{"formula": "Rh4Cu2B3", "sg": "Amm2", "xc": "r2SCAN", "remark": "metallic, and in good metals electrons carry most of the heat", "bulk/shear modulus ratio": 2.56, "longitudinal sound velocity [km/s]": 6.14, "sound velocity vT (shear mode) [km/s]": 3.11, "average sound speed v_avg [km/s]": 3.49, "characteristic Debye temperature Θ [K]": 467, "minimum lattice thermal conductivity κ_min [W/m-K]": 1.4}
{"formula": "TaH6C2O2Br3", "sg": "P-1", "xc": "r2SCAN", "Eg (r2SCAN, no SOC) [eV]": 2.83}
{"formula": "Ag2Zn2Cl7", "sg": "C2/m", "xc": "HSE06", "theoretical direct gap Eg^dir [eV]": 0.62}
{"formula": "beta-silicon nitride", "case": "O–O defect pair (O_N–O_N)", "xc": "r2SCAN", "(2+/0) defect level above the top of the valence band [eV]": 2.46}
{"formula": "La2Pt4InSi3", "sg": "P-4m2", "xc": "r2SCAN", "electric field gradient Vzz at La [×10²¹ V/m²]": 7.39, "quadrupole asymmetry parameter for lanthanum": 0.34, "magnitude of the La quadrupole coupling constant [MHz]": 36.8, "position of the highest-frequency peak in the lanthanum NQR spectrum [MHz]": 7.79, "electric field gradient Vzz at In [×10²¹ V/m²]": -9.48, "quadrupole asymmetry parameter for indium": 0.00}
{"formula": "K3SrPu2O9", "sg": "Cm", "xc": "r2SCAN+U", "energy above the convex hull [meV per atom]": 55, "mass per unit volume [g/cm^3]": 5.70}
{"formula": "ordered Hg0.25Cd0.75Te", "sg": "P-4m2", "case": "(100)-oriented surface, HgCdTe2 termination above Cd2Te2, from the bulk band edges", "xc": "r2SCAN+rVV10", "surface electron affinity (EA) [eV]": 4.71}
{"formula": "NbV2Sn", "sg": "Ama2", "xc": "PET-MAD-S 1.6 (machine-learned potential)", "remark": "without LO-TO splitting", "highest optical phonon frequency at Γ [1/cm]": 249}
{"formula": "Zr3Pd3Bi4", "sg": "I-43d", "xc": "r2SCAN", "Zr 4d electron count per atom (filled states)": 2.9, "occupied Zr 4d band center relative to the valence band maximum [eV]": -1.97, "Pd 4d electron count per atom (filled states)": 9.3, "occupied Pd 4d band center relative to the valence band maximum [eV]": -3.62, "Bi 6s electron count per atom (filled states)": 1.7, "occupied Bi 6s band center relative to the valence band maximum [eV]": -11.14}
{"formula": "MgScInS4", "sg": "Imma", "case": "at 300 K", "xc": "r2SCAN", "100 × F_cubic/F_harmonic at classical thermal displacements": 21, "4ph percentage of the scattering rate of heat-carrying modes": 7, "percentage of κ_lat carried by phonon coherences": 3}
{"formula": "Y2Sc2O4(OH)2Se", "sg": "Amm2", "xc": "vdW-DF-cx", "theoretical direct gap Eg^dir [eV]": 1.87}
{"formula": "chalcopyrite cadmium silicon phosphide", "case": "-2.4% [110] uniaxial strain", "xc": "PET-OMat-S (machine-learned potential)", "mean atomic volume [Å3/atom]": 21.4}
{"formula": "YPd3Ge2", "sg": "P63/mmc", "xc": "r2SCAN", "Y-4d N(EF) per eV per Y atom": 0.60, "Pd-4d N(EF) per eV per Pd atom": 0.26, "Ge-4s N(EF) per eV per Ge atom": 0.044, "Ge-4p N(EF) per eV per Ge atom": 0.42}
{"formula": "imiterite (Ag2HgS2)", "xc": "phonons at Γ and the response to a field (r2SCAN+rVV10)", "static dielectric constant εs (AMSET input)": 16.8, "effective polar-optical-phonon (POP) energy [meV]": 13}
{"formula": "o-Fe7C3", "sg": "Pnma", "xc": "RPBE", "cell parameter a [angstrom]": 4.552, "cell length b [angstrom]": 6.909, "unit-cell edge length c [angstrom]": 11.825, "measured": "a = 4.537, b = 6.892, c = 11.913 Å (diffraction, on the paper's own axes)"}
{"formula": "Os(0001) on ZnO(10−10) (wurtzite structure)", "xc": "r2SCAN+rVV10 with HSE06 band edges", "Schottky barrier to the conduction band [eV]": 0.30}